Simulation summary

Calculations on B2 ruthenium monoaluminide (biaxially strained by +0.8% in the (001) plane) with PBEsol yield a lowest optical phonon at the zone centre (negative if imaginary) of 313.8 cm⁻¹, a resistivity from phonons at 300 K (in the basal plane) of 6.986 μΩ cm, a resistivity from phonons at 300 K (along c) of 6.931 μΩ cm, an electron-phonon coupling constant λ of 0.375 and an electrons' mean free path at 300 K of 8.562 nm. As measured, unstrained RuAl (Pm-3m) has a resistivity of 14.3 μΩ cm (polycrystal, 300 K, van der Pauw).